Calculated properties

Calculations on holes in tetragonal AgCuCdSiS4 in I-4 with r²SCAN+SOC (remark: The undoped crystal's own electrons and holes change the coefficient by 10 μV/K or more up to 10¹⁸ per cm³ at 900 K, and the second set's often at heavier doping and lower temperature too. Those values hang on the gap, and on giving electrons and holes the same relaxation time. r2SCAN usually makes a gap too narrow. HSE06 gives these bands a gap of 2.10 eV) yield a thermopower S with 1e+18 carriers/cm³ at 600 K of 759 μV K⁻¹, a thermopower S with 1e+19 carriers/cm³ at 600 K of 561 μV K⁻¹, a thermopower S with 1e+20 carriers/cm³ at 600 K of 366 μV K⁻¹ and a thermopower S with 1e+21 carriers/cm³ at 600 K of 184 μV K⁻¹.
With r²SCAN+rVV10, we obtain for monoclinic C18H18O6Zn in C2 an E_above_hull of 153 meV/atom, an E_coh of 5.00 eV/atom and a density ρ of 1.67 g/cm^3.
Calculations on tetragonal ordered MgSe0.5Te0.5 in P4/mmm with DFT-LDA yield a minimum optical phonon frequency ω_min at the Γ point (imaginary modes negative) of 41.28 cm^-1.
With DD-RSH-CAM, we obtain for a native Sb interstitial in triclinic WSb2O6 in P-1 an E(+5/+3) - E_VBM of 1.37 eV and an E_CBM - E(+5/+3) of 1.60 eV.
Calculations on hexagonal SrCu6Si4 in P-6m2 with r2SCAN meta-GGA yield a wavelength of the reflectance dip of 400 nm and a reflectance at the dip minimum of 46 %.
With r²SCAN with HSE06 band edges, we obtain for a N-on-S substitution in monoclinic CaLaGa3S7 in P21 (Wyckoff position 2a (0.3, 0.62, 0.73)) (remark: further charges may be stable) an emission linewidth at 300 K for electron capture by the 0 charge state of 0.42 eV.
Calculations on H vacancy in KSrCoH6 in F-43m with r²SCAN with HSE06 band edges yield an E(+1/0) - E_VBM of 2.12 eV, an E_CBM - E(+1/0) of 2.25 eV, an E(0/-1) - E_VBM of 4.31 eV and an E_CBM - E(0/-1) of 0.07 eV.
With r2SCAN meta-GGA, we obtain for hexagonal Ca3CuGa3Si2 in P-62m (remark: metallic, and in good metals electrons carry most of the heat) a bulk/shear modulus ratio of 1.39, a compressional wave velocity of 5.46 km s⁻¹, a transverse wave speed cT of 3.31 km s⁻¹, a mean sound speed of 3.66 km s⁻¹, a Debye temperature θD of 404 K and a minimum phonon thermal conductivity of 0.92 W/m·K.
With r2SCAN meta-GGA, we obtain for monoclinic ordered KGaSTe0.5Se0.5 in Pm a direction-averaged hole mass mh (harmonic mean) of 0.916 mₑ.
With r²SCAN+SOC, we obtain for tetragonal ZnHfN2 in I41/amd a r2SCAN gap with SOC of 1.48 eV.
With r2SCAN meta-GGA, we obtain for KZnSb in P-6m2 a net magnetization of 0.00 Bohr magnetons per atom.
With r2SCAN meta-GGA, we obtain for orthorhombic MgIr2B2 in Fddd a plasma energy of 2.09 eV, an rms electron group velocity at EF of 5.53 ×10⁵ m/s, a ρ·λ of 67.2 ×10⁻¹⁶ Ω m², a minimum plasma frequency of 1.07 eV, a largest principal plasma frequency of 2.98 eV and a ρλ product along the best axis of 34.9 ×10⁻¹⁶ Ω m².
Calculations on orthorhombic Mg3PtZn in Pmmn with r2SCAN meta-GGA yield a Vzz at the Zn nucleus of -6.83 ×10²¹ V/m², an EFG asymmetry (Zn) of 0.60, a magnitude of the Zn quadrupole coupling constant of 20.1 MHz and a highest NQR transition frequency for Zn of 5.69 MHz.
Calculations on triclinic Cu9O2(SeO3)4Cl6 in P1 with r²SCAN+U yield an average volume per atom of 16.1 Å³/atom. Measurements on Cu9O2(SeO3)4Cl6 (C2/m) find a volume of 16.08 Å³/atom (diffraction).
Calculations on tetragonal Pd6SnBi2 in I4mm with r2SCAN meta-GGA yield a 4d-projected local density of states at the Fermi level per eV per palladium atom of 0.25, a 5s-projected local density of states at the Fermi level per eV per tin atom of 0.093, a 5p-projected local density of states at the Fermi level per eV per tin atom of 0.22, a 6s-projected local density of states at the Fermi level per eV per bismuth atom of 0.035 and a 6p-projected local density of states at the Fermi level per eV per bismuth atom of 0.57.
Calculations on monoclinic Ag2HgGeS4 in Pc with r2SCAN meta-GGA yield a maximum phonon frequency of 392 cm^-1, a frequency of the uppermost LO branch as q → 0 of 392 cm^-1, a mean phonon frequency of 172 cm^-1, a Debye temperature ΘD based on the mean phonon frequency ⟨ω⟩ of 331 K, a largest frequency gap in the phonon band structure of 67 cm^-1 and a vibrational energy at 0 K of 32.1 meV/atom.
With r²SCAN with HSE06 band edges, we obtain for C on O's site in Y2Si2O7 in P21/m (site 2e at 0.99 0.25 0.34) (remark: further charges may be stable) a ZPL position for electron capture by a center of charge +2 of 3.86 eV, a lattice relaxation energy for electron capture by the +2 charge state of 1.42 eV, an average vibrational quantum for electron capture by a centre of charge +2 of 111 meV, a lower bound to the Huang-Rhys S factor for electron capture at a centre in charge state +2 of 12.7, a classical barrier height Eb for radiationless electron capture at defect charge +2 of 1.05 eV and a PL peak position for radiative electron capture by the +2 charge state of 2.44 eV.
With r²SCAN+SOC, we obtain for conduction electrons in monoclinic strontium fluoroberyllate in P21/c a maximum PF/τ at 300 K of 3.1 ×10¹⁰ W/(m K² s), a maximum PF/τ at 600 K of 8.6 ×10¹⁰ W/(m K² s) and a maximum PF/τ at 900 K of 16 ×10¹⁰ W/(m K² s).
Calculations on P4132 Ta3Al2C (100) deposited on Pnma Co2Si (100) with r²SCAN+rVV10 yield a work of separation W_sep of 5.72 J m-2, a minimum interfacial distance of 1.88 Å and a contact potential difference (CPD) of 0.08 eV.
Calculations on β-tellurium trioxide ([0001] axis strained uniaxially by -1.5%) with r2SCAN meta-GGA (remark: without LO-TO splitting) yield a highest-frequency Γ mode without LO–TO splitting of 869 cm^-1.
Calculations on GeH/PtSTe bilayer with r²SCAN+rVV10 with HSE06 band edges (remark: this method failed a lab check: barrier for holes) yield a VBM of PtSTe relative to GeH of 0.166 eV.
Calculations on ReO3-type iron(III) fluoride in Pm-3m with r²SCAN+U yield an E(lowest collinear) − E(spin spiral) of 0.0 meV per magnetic atom, a portion of the energy cost of twisting the magnetic order offset by frustrated couplings of 10 %, a canting angle from collinear alignment of the spin spiral's closest spins that rotate relative to each other of 0.00 ° and a turn angle per unit length of the magnetic spiral of 0 ° per nm.
With r2SCAN meta-GGA, we obtain for orthorhombic La3Pd3Pt in Imm2 a worst-axis resistivity scaling figure of merit ρ0 × λ of 22.6 ×10⁻¹⁶ Ω m².
With HSE06+D3, we obtain for xenotime ytterbium phosphate an average volume per atom of 11.4 Å³/atom. When it is measured, the volume is 11.52 Å³/atom (diffraction).